| Formula | Symmetry | System | Method | Remark | Net moment [μB per atom] | observed |
|---|---|---|---|---|---|---|
| orthorhombic MoF6 | Pnma | - | r²SCAN+U+rVV10 | - | 0.00 | - |
| rhombohedral LaTiAg6 | R3m | - | DFT-r2SCAN | the magnetic order is undecided | 0.00 | - |
| D019 Fe3Sn | - | ε_biax = +2.4% in the (0001) plane | DFT-r2SCAN | - | 2.03 | unstrained Fe3Sn (P63/mmc): saturation moment per atom = 1.7 μB (single crystal, 2 K, SQUID magnetometry) |
| monoclinic Fe2ScSbS5 | P21 | - | r²SCAN+rVV10 | - | 0.00 | - |